Computed values

Bi2CuScS5 (Cmc2_1) by r2SCAN → E_f -0.9 eV/atom
SrAuIn5 (P4/mmm) by r2SCAN → E_f -0.3 eV/atom
HfZrS4 (C2/c) by r²SCAN+D3(BJ)+SOC (remark: doubtful: it includes the strain energy of another functional's geometry) → E_f -1.9 eV/atom
PbTeSe3 (Pnma) by r²SCANh → E_f -0.2 eV/atom
Cs2NaIF6 (P-1) by r2SCAN → E_f -2.4 eV/atom
Sc6ON4 (C2/m) by SevenNet-l3i5 (machine-learned potential) → E_f -2.0 eV/atom
Na3La3SnS8 (R-3m) by r²SCAN+rVV10 → E_f -1.8 eV/atom
Ac4GeTe3 (Cmmm) by LDA → E_f -1.4 eV/atom
Fe3Cr2Ti(PO4)6 (P1) by r²SCAN+U → E_f -2.4 eV/atom
Ru2Co3PtAl2 (Pmmm) by MACE-MPA-0 (machine-learned potential) → E_f -0.2 eV/atom
La8RuPd2 (C2/m) by r2SCAN → E_f -0.4 eV/atom
CsK2CoO2 (I4/mmm) by r2SCAN → E_f -1.2 eV/atom
Ti2TaV3C4 (P-3m1) by r²SCAN+rVV10 → E_f -0.6 eV/atom
Cu12SnSi5O18 (P1), no spin by B3LYP → E_f -1.6 eV/atom
Ti5Ge3 (P6_3/mcm) by r2SCAN → E_f -0.8 eV/atom [expt.: formation enthalpy -558.4 kJ/mol (powder, 298 K, Knudsen effusion mass spectrometry)]
CdCl2-type cobalt chloride by BEEF-vdW, with its ensemble's spread → E_f -0.7 eV/atom [expt.: formation enthalpy -312.5 kJ/mol, or -1.08 eV/atom (hexagonal, 298 K)]